DFT results

Within DFT (r2SCAN), KAuSn [P63/mmc] is found to have a theoretical density of 6.07 g/cm3, an atomization energy per atom of 2.76 eV/atom and a N(E_F) of 0.81 per eV per atom.
A free-standing 2D crystal of BiSbSe₂Te (two layers, turned 180°, Se over Te) was studied in PBEsol+D3 (remark: doubtful: it includes the strain energy of another functional's geometry), where its bilayer E_bind per unit area equals 0.418 J/m².
Within DFT-PBE, the (112̄0) surface of trigonal In₂AlAs₃ [P3m1] (6.4 Å film) is found to have an E_vac − E_CBM of 4.5 eV.
Cs2TlTaS4 [Aem2] (wavelength: 2090) was studied in at 2090 nm, r²SCAN carried to HSE06's gap by Miller's rule, where its maximum phase-matched d_eff at 2090 nm equals 3.02 pm/V, its nonlinear optical figure of merit d²/n³ for phase matching at 2090 nm equals 1.16 pm²/V², its powder d_eff (λ = 2090 nm) equals 3.16 pm/V and its d_max at 2090 nm for E(2ω) ∥ E(ω) equals 4.45 pm/V.
orthorhombic SrTbAl₄ [Pmma] was studied in DFT (r2SCAN) (remark: 4f moments left out), where its magnetization M equals 0.0 μB per atom.
Within linear response in PBEsol, orthorhombic Ba₂Sr [Cmcm] is found to have an electron-phonon coupling constant of 0.23.
Within DFT (r2SCAN), L12 PtCu₃ is found to have a minimum optical phonon frequency ω_min at the Γ point (imaginary modes negative) of 138.4 cm^-1.
monoclinic NaAsS₂ [P2₁/c] was studied in r²SCAN+rVV10, where its ε(0) equals 9.
Within hybrid DFT (HSE06), Ho(NO3)3 [P21/c] (remark: 4f levels left out) is found to have a computed energy gap of 5.4 eV.
Within hybrid DFT (HSE06), orthorhombic Sr₂ZnP₂ [Pmmn] is found to have a computed min. direct gap of 1.13 eV, a theoretical density of 3.97 g/cm3 and a formation energy ΔE_cp relative to the most competing phases of 13 meV atom⁻¹.
Within r²SCAN, for the best-conducting or the mean polarisation, tetragonal CaAl₄ [I4/mmm] (remark: above a zero of ε1 at 1.46 eV that is too damped to count) is found to have a lowest plasmon energy for the most conductive or the average polarisation of 13.49 eV.
Within DFT (r2SCAN), tetragonal Sr₂CoOsO₆ is found to have an enthalpy of formation of -2.1 eV/atom.
orthorhombic Ac₂Mn₂O₇ [Cmcm] was studied in DFT (r2SCAN), where its enthalpy of formation equals -2.9 eV/atom.
Na2BaMg(PO4)2 [P-3] was studied in PET-MAD corrected by r²SCAN, by classical dynamics (remark: an upper limit), where its log₁₀ of the sodium self-diffusion coefficient (or its upper limit) from molecular dynamics with a DFT-corrected interatomic potential at 600 K with 2% of Na sites vacant equals -7.79 cm²/s and its log₁₀ σ_Na (ionic, 600 K, 2% of Na sites vacant, value or upper limit) equals -3.25 log₁₀ of S/cm.
hexagonal Os [P6₃/mmc] (at 3 GPa) was studied in DFT-PBEsol, where its electronic DOS in a window of about ±0.2 eV centered on the Fermi energy equals 0.582 states/eV per atom, its average v_F equals 8.076 10⁵ m/s, its G_VRH equals 289.8 GPa, its Hill-averaged Young's modulus equals 715.6 GPa, its elastic constant C11 equals 820.3 GPa and its elastic constant C12 equals 254.6 GPa. As measured, Os (P63/mmc) at ambient pressure has a shear modulus of 275.2 GPa (single crystal, Hill average of measured single-crystal constants), a Young's modulus of 675.2 GPa (single crystal, Hill average of measured single-crystal constants), a C11 of 749.5 GPa (single crystal, 300 K) and a C12 of 229.9 GPa (single crystal, 300 K).
Within r²SCAN+rVV10, for the best-conducting or the mean polarisation, YNi4B [P6/mmm] is found to have a lowest plasmon energy for the most conductive or the average polarisation of 12.13 eV.
Within PBEsol+SOC, B19 MoIr is found to have an electronic DOS in a window of about ±0.2 eV centered on the Fermi energy of 0.693 states/eV per atom and an average v_F of 5.339 10⁵ m/s.
Within r²SCAN+U+rVV10, MnMoBr6 [P312] is found to have a largest atomic magnetic moment of 4.32 Bohr magnetons, a volume magnetization μ_0M of 0.37 T, a magnitude of the spin polarisation P at the Fermi energy of 100 % and a FM stabilisation energy against the most favourable competing order of 26.1 meV per magnetic atom.
orthorhombic NaCuTiS₃ [Pnma] was studied in DD-r²SCANH with spin-orbit coupling, where its difference between the lowest direct and fundamental band gaps (E_dir − E_g) in DD-r2SCANH equals 0.01 eV.
Within DFT (r2SCAN), monoclinic LiTlAlF₅ [Pc] is found to have a volume per atom of 13 Å³/atom.
Within a fit to the RPA's screening (on r²SCAN's bands), orthorhombic KBrCl₂ [Pbca] is found to have an inverse screening length of 1.23 Å⁻¹.
Within optB88-vdW, a sheet of alpha-SnO [P4/nmm] (3 layers) is found to have a cleaving energy of 0.5 J/m².
tetragonal AlB₂N₃ [I4̄m2] (+0.8% biaxial strain in the (001) plane) was studied in MACE-MPA-0+D3(BJ) (machine-learned potential), where its energy difference ΔE with respect to the unstrained lattice equals 1.433 meV atom⁻¹ and its mean in-plane stress (negative in compression) equals 3.964 GPa.
rhombohedral NaNbO₃ [R3c] was studied in DFT (r2SCAN), where its theoretical density equals 4.55 g/cm3, its formation energy ΔE_cp relative to the most competing phases equals -51 meV atom⁻¹ and its atomization energy per atom equals 5.95 eV/atom. Experimentally, NaNbO3 (orthorhombic, Pbcm) has a density of 4.55 g/cm³.